Calculated properties

Experimentally, unstrained CdZn5Se6 (alloy, F-43m) has a band gap of 2.43 eV (295 K, free-exciton photoluminescence). With PBE0, we obtain for trigonal CdZn5Se6 (P3m1, #156) (on the lattice of MgZn5Se6) a calculated electronic band gap of 2.7 eV.

Calculations on triclinic C24H24MnN2O8 (P-1, #2) with r²SCAN+rVV10 yield an E above hull of 146 meV atom⁻¹, a cohesive energy per atom of 5.07 eV/atom and a ρ_calc of 1.70 g/cm³.

With r²SCAN+rVV10, we obtain for triclinic ZnGa2Te3S (P1, #1) a Zn phonon band center of 138 cm-1, a Ga phonon band center of 167 cm-1, a Te phonon band center of 112 cm-1 and a S phonon band center of 245 cm-1.

Calculations on a Cu-site vacancy (V_Cu) in kesterite AgCuZnSnSe4 (in the growth that favours it most) with r²SCAN+rVV10 with HSE06 band edges yield an energy of formation for net charge 0 with the electron chemical potential at the VBM of 0.62 eV and an energy of formation for net charge -1 with the electron chemical potential at the VBM of 0.65 eV.

Calculations on orthorhombic BeZnS2(010) surface (Pmc21, #26) (18.8 Å film) with HSEsol yield a calculated min. direct gap of 4.196 eV.

Calculations on orthorhombic CoPdZrSi2 (F222, #22) (F222 order) with PET-OMat-S (machine-learned potential) yield a transverse elastic wave velocity in the polycrystal of 3.166 km s⁻¹ and a Debye temperature derived from elastic moduli of 429.7 K.

With vdW-DF-C09, we obtain for Ag2ZnSiTe4 (I-4) a direction-averaged hole mass mh (harmonic mean) of 0.165 m0, a polycrystalline shear modulus in the Voigt-Reuss-Hill approximation of 13.42 GPa, a VRH-averaged elastic modulus E of 37.23 GPa, an elastic modulus C11 of 69.19 GPa and an elastic modulus C12 of 49.21 GPa.

With r2SCAN meta-GGA, we obtain for cubic Eu2Sn2O7 (Fd-3m, #227) (at 300 K) a phonon frequency below which 50% of the heat is carried of 51 cm-1 and a phonon frequency below which 90% of the heat is carried of 146 cm-1.

With r²SCAN+rVV10, we obtain for monoclinic La4Bi2AsN2 (C2/m, #12) a calculated Eg (with SOC) of 0.00 eV.

Calculations on tetragonal Pd6NiSn (P4/mmm, #123) with DFT (PBEsol) yield an E_form of -0.2 eV/atom.

Calculations on Pt2Si3 (0001) deposited on Cu3Au (111) with r²SCAN+rVV10 yield a separation work of 2.57 J/m2, a minimum distance across the interface d_min of 2.29 Å and a work function of Pt2Si3 minus that of Cu3Au of -0.30 eV.

With r2SCAN meta-GGA, we obtain for tetragonal Li4MgCd3 (P-4m2, #115) a (ρλ)_max (worst transport axis) of 12.5 ×10⁻¹⁶ Ω m².

Calculations on rhombohedral SnGe3 (R-3m, #166) (+2% uniaxial strain along [11-20]) with HSE12 yield a calculated electronic band gap of 0.0 eV.

Calculations on Ca8Rh2Ag (Cm) with r2SCAN meta-GGA yield a bulk modulus B of 28 GPa.

With r2SCAN meta-GGA, we obtain for tetragonal Pd12Sn3As (P4/mmm, #123) a density of states at the Fermi energy including spin-orbit interaction of 0.22 per eV per atom.

Calculations on C8H20AlN3 (P-1) with r²SCAN+rVV10 yield an average net Bader charge per N atom of -1.14 e, an average net Bader charge per H atom of 0.01 e, an average net Bader charge per Al atom of 2.38 e and an average net Bader charge per C atom of 0.11 e.